{"formula": "Ca3Ga2P4", "sg": "#58", "xc": "DFT (r2SCAN)", "isochoric heat capacity C_V at T = 50 K [J/(mol K)]": 43.2, "isochoric heat capacity C_V at T = 100 K [J/(mol K)]": 117.0, "isochoric heat capacity C_V at T = 200 K [J/(mol K)]": 183.6, "isochoric heat capacity C_V at T = 298 K [J/(mol K)]": 204.3, "isochoric heat capacity C_V at T = 600 K [J/(mol K)]": 219.6, "isochoric heat capacity C_V at T = 1000 K [J/(mol K)]": 222.3}
{"formula": "Ba3Pd4Ga4", "sg": "#217", "xc": "DFT (r2SCAN)", "energy above the hull (EAH) [meV per atom]": 60, "crystal binding energy relative to isolated atoms [eV atom⁻¹]": 3.74, "electronic density of states at the Fermi level N(E_F) [per eV per atom]": 0.57, "bare electronic specific heat coefficient γ [mJ/(mol K²)]": 14.9, "calculated density [g/cm³]": 7.14}
{"formula": "Pd8Bi2S", "sg": "#71", "xc": "DFT (r2SCAN)", "energy above the hull (EAH) [meV per atom]": 65, "crystal binding energy relative to isolated atoms [eV atom⁻¹]": 3.87, "electronic density of states at the Fermi level N(E_F) [per eV per atom]": 0.48, "bare electronic specific heat coefficient γ [mJ/(mol K²)]": 12.4, "calculated density [g/cm³]": 11.49, "formation energy per atom including spin-orbit coupling [eV atom⁻¹]": -0.161}
{"formula": "MnAu6Zn2", "sg": "#15", "xc": "DFT (r2SCAN)", "energy above the hull (EAH) [meV per atom]": 36, "crystal binding energy relative to isolated atoms [eV atom⁻¹]": 3.15, "electronic density of states at the Fermi level N(E_F) [per eV per atom]": 0.23, "bare electronic specific heat coefficient γ [mJ/(mol K²)]": 4.86, "calculated density [g/cm³]": 15.11, "formation energy per atom including spin-orbit coupling [eV atom⁻¹]": -0.191}
{"formula": "Sc2SbP", "sg": "#194", "xc": "DFT (r2SCAN)", "energy above the hull (EAH) [meV per atom]": 23, "crystal binding energy relative to isolated atoms [eV atom⁻¹]": 4.88, "electronic density of states at the Fermi level N(E_F) [per eV per atom]": 0.23, "bare electronic specific heat coefficient γ [mJ/(mol K²)]": 2.20, "calculated density [g/cm³]": 4.58, "formation energy per atom including spin-orbit coupling [eV atom⁻¹]": -1.384}
{"formula": "LaAuTe", "sg": "P4/nmm", "xc": "r2SCAN+rVV10", "energy above the hull (EAH) [meV per atom]": 72, "crystal binding energy relative to isolated atoms [eV atom⁻¹]": 4.82, "electronic density of states at the Fermi level N(E_F) [per eV per atom]": 0.06, "bare electronic specific heat coefficient γ [mJ/(mol K²)]": 0.42, "calculated density [g/cm³]": 8.92, "formation energy per atom including spin-orbit coupling [eV atom⁻¹]": -1.285}
{"formula": "Zr5Sn3Si", "sg": "P63/mcm", "xc": "DFT (r2SCAN)", "lattice vibrational entropy at 50 K [J/(mol K)]": 27.0, "lattice vibrational entropy at 100 K [J/(mol K)]": 99.9, "lattice vibrational entropy at 200 K [J/(mol K)]": 220.5, "lattice vibrational entropy at 298 K [J/(mol K)]": 302.4, "lattice vibrational entropy at 600 K [J/(mol K)]": 453.6, "lattice vibrational entropy at 1000 K [J/(mol K)]": 567.0}
{"formula": "Sc3IrPd2Sn3", "sg": "#189", "xc": "DFT (r2SCAN)", "energy above the hull (EAH) [meV per atom]": 0.0, "crystal binding energy relative to isolated atoms [eV atom⁻¹]": 5.02, "electronic density of states at the Fermi level N(E_F) [per eV per atom]": 0.35, "bare electronic specific heat coefficient γ [mJ/(mol K²)]": 7.47, "calculated density [g/cm³]": 8.56, "formation energy per atom including spin-orbit coupling [eV atom⁻¹]": -0.883}
{"formula": "ScRuGa", "sg": "#74", "xc": "PBEsol+DMFT", "Sommerfeld coefficient [mJ/(mol K²)]": 5.211}
{"formula": "HfTaTi2N4", "sg": "#65", "xc": "PBEsol+DMFT", "Sommerfeld coefficient [mJ/(mol K²)]": 9.320}
{"formula": "Mg2AgGe2", "sg": "P4/mbm", "xc": "DFT (r2SCAN)", "energy above the hull (EAH) [meV per atom]": 130, "crystal binding energy relative to isolated atoms [eV atom⁻¹]": 2.89, "electronic density of states at the Fermi level N(E_F) [per eV per atom]": 0.29, "bare electronic specific heat coefficient γ [mJ/(mol K²)]": 3.35, "calculated density [g/cm³]": 5.24}
{"formula": "TaPd5", "sg": "Cmmm", "xc": "DFT (r2SCAN)", "energy above the hull (EAH) [meV per atom]": 0.0, "crystal binding energy relative to isolated atoms [eV atom⁻¹]": 5.14, "electronic density of states at the Fermi level N(E_F) [per eV per atom]": 0.47, "bare electronic specific heat coefficient γ [mJ/(mol K²)]": 6.72, "calculated density [g/cm³]": 13.01, "formation energy per atom including spin-orbit coupling [eV atom⁻¹]": -0.400}
{"formula": "ZrVMo2N4", "sg": "#10", "xc": "PBEsol+DMFT", "Sommerfeld coefficient [mJ/(mol K²)]": 11.008}
{"formula": "YFe2Ge2", "sg": "#139", "observed": "Sommerfeld coefficient 100 mJ/(mol K²) (roughly)", "xc": "PBEsol+DMFT", "Sommerfeld coefficient [mJ/(mol K²)]": 21.175}
{"formula": "SrMnIrO6", "sg": "#149", "xc": "r2SCAN+U", "lattice vibrational entropy at 50 K [J/(mol K)]": 14.4, "lattice vibrational entropy at 100 K [J/(mol K)]": 45.9, "lattice vibrational entropy at 200 K [J/(mol K)]": 112.5, "lattice vibrational entropy at 298 K [J/(mol K)]": 171.9, "lattice vibrational entropy at 600 K [J/(mol K)]": 305.1, "lattice vibrational entropy at 1000 K [J/(mol K)]": 414.0}
{"formula": "Pd3PtSn", "sg": "#62", "xc": "DFT (r2SCAN)", "energy above the hull (EAH) [meV per atom]": 15, "crystal binding energy relative to isolated atoms [eV atom⁻¹]": 4.64, "electronic density of states at the Fermi level N(E_F) [per eV per atom]": 0.38, "bare electronic specific heat coefficient γ [mJ/(mol K²)]": 4.50, "calculated density [g/cm³]": 13.27, "formation energy per atom including spin-orbit coupling [eV atom⁻¹]": -0.379}
{"formula": "MgZrGe", "sg": "Pnma", "xc": "DFT (r2SCAN)", "energy above the hull (EAH) [meV per atom]": 59, "crystal binding energy relative to isolated atoms [eV atom⁻¹]": 4.32, "electronic density of states at the Fermi level N(E_F) [per eV per atom]": 0.36, "bare electronic specific heat coefficient γ [mJ/(mol K²)]": 2.55, "calculated density [g/cm³]": 5.50}
{"formula": "Sc5Ni4Ge6", "sg": "Immm", "xc": "DFT (r2SCAN)", "energy above the hull (EAH) [meV per atom]": 8, "crystal binding energy relative to isolated atoms [eV atom⁻¹]": 4.93, "electronic density of states at the Fermi level N(E_F) [per eV per atom]": 0.29, "bare electronic specific heat coefficient γ [mJ/(mol K²)]": 10.3, "calculated density [g/cm³]": 6.14}
{"formula": "RhIn2", "sg": "#225", "xc": "PBEsol+DMFT", "Sommerfeld coefficient [mJ/(mol K²)]": 3.771}
{"formula": "Pd3SnTe", "sg": "#59", "xc": "r2SCAN+rVV10", "energy above the hull (EAH) [meV per atom]": 76, "crystal binding energy relative to isolated atoms [eV atom⁻¹]": 4.27, "electronic density of states at the Fermi level N(E_F) [per eV per atom]": 0.40, "bare electronic specific heat coefficient γ [mJ/(mol K²)]": 4.70, "calculated density [g/cm³]": 9.95, "formation energy per atom including spin-orbit coupling [eV atom⁻¹]": -0.400}
{"formula": "Ba4Po3O10", "sg": "#139", "xc": "DFT (r2SCAN)", "energy above the hull (EAH) [meV per atom]": 16, "crystal binding energy relative to isolated atoms [eV atom⁻¹]": 4.58, "electronic density of states at the Fermi level N(E_F) [per eV per atom]": 0.002, "bare electronic specific heat coefficient γ [mJ/(mol K²)]": 0.09, "calculated density [g/cm³]": 7.30, "formation energy per atom including spin-orbit coupling [eV atom⁻¹]": -1.934}
{"formula": "Co2Ir3NiAl6", "sg": "Pm", "xc": "PBEsol+DMFT", "Sommerfeld coefficient [mJ/(mol K²)]": 20.71}
{"formula": "Sc4Ni2C5", "sg": "#25", "xc": "DFT (r2SCAN)", "energy above the hull (EAH) [meV per atom]": 0.0, "crystal binding energy relative to isolated atoms [eV atom⁻¹]": 6.31, "electronic density of states at the Fermi level N(E_F) [per eV per atom]": 0.21, "bare electronic specific heat coefficient γ [mJ/(mol K²)]": 5.5, "calculated density [g/cm³]": 4.57}
{"formula": "ScCuIn2", "sg": "#139", "xc": "DFT (r2SCAN)", "energy above the hull (EAH) [meV per atom]": 11, "crystal binding energy relative to isolated atoms [eV atom⁻¹]": 3.56, "electronic density of states at the Fermi level N(E_F) [per eV per atom]": 0.29, "bare electronic specific heat coefficient γ [mJ/(mol K²)]": 2.72, "calculated density [g/cm³]": 7.24}
{"formula": "BaCuZn", "sg": "#187", "xc": "DFT (r2SCAN)", "energy above the hull (EAH) [meV per atom]": 56, "crystal binding energy relative to isolated atoms [eV atom⁻¹]": 2.56, "electronic density of states at the Fermi level N(E_F) [per eV per atom]": 0.64, "bare electronic specific heat coefficient γ [mJ/(mol K²)]": 4.53, "calculated density [g/cm³]": 5.59}
{"formula": "a-Ge48As13Te39", "xc": "r2SCAN+rVV10", "remark": "a learned potential made the glass", "phonon contribution to the entropy at room temperature [k_B per atom]": 5.15, "zero-point vibrational energy (ZPVE) [meV per atom]": 23.6}
{"formula": "Na3CrNp3S8", "sg": "#166", "xc": "DFT (r2SCAN)", "energy above the hull (EAH) [meV per atom]": 47, "crystal binding energy relative to isolated atoms [eV atom⁻¹]": 4.61, "electronic density of states at the Fermi level N(E_F) [per eV per atom]": 0.18, "bare electronic specific heat coefficient γ [mJ/(mol K²)]": 6.3, "calculated density [g/cm³]": 5.05, "formation energy per atom including spin-orbit coupling [eV atom⁻¹]": -1.694}
{"formula": "a-Si31C39N30 (density 3.157 g/cm³)", "xc": "r2SCAN+rVV10", "remark": "a learned potential made the glass", "phonon contribution to the entropy at room temperature [k_B per atom]": 0.987, "zero-point vibrational energy (ZPVE) [meV per atom]": 128}
{"formula": "Ca2NiVO6", "sg": "P21/m", "xc": "r2SCAN+U", "energy above the hull (EAH) [meV per atom]": 102, "electronic density of states at the Fermi level N(E_F) [per eV per atom]": 0.15, "bare electronic specific heat coefficient γ [mJ/(mol K²)]": 3.6, "calculated density [g/cm³]": 4.49}
{"formula": "Ni2Ga:Pd,Al (5 Pd_Ni per 16 Ni sites, 2 Al_Ga per 8 Ga sites)", "xc": "DFT (r2SCAN)", "remark": "it fails the test of stability", "relative formation volume ΔV_f/V_elements [%]": -12.02, "formation energy relative to the pure elements [eV/atom]": -0.4313, "formation energy relative to competing phases [eV/atom]": 0.0493}
{"formula": "cubic Laves phase HfNi2", "xc": "DFT (r2SCAN)", "lattice vibrational entropy at 50 K [J/(mol K)]": 13.8, "lattice vibrational entropy at 100 K [J/(mol K)]": 38.1, "lattice vibrational entropy at 200 K [J/(mol K)]": 78.0, "lattice vibrational entropy at 298 K [J/(mol K)]": 105.0, "lattice vibrational entropy at 600 K [J/(mol K)]": 155.7, "lattice vibrational entropy at 1000 K [J/(mol K)]": 193.5}
{"formula": "amorphous As11Sb10Se79", "xc": "r2SCAN+rVV10", "remark": "a learned potential made the glass", "phonon contribution to the entropy at room temperature [k_B per atom]": 5.30, "zero-point vibrational energy (ZPVE) [meV per atom]": 24.0}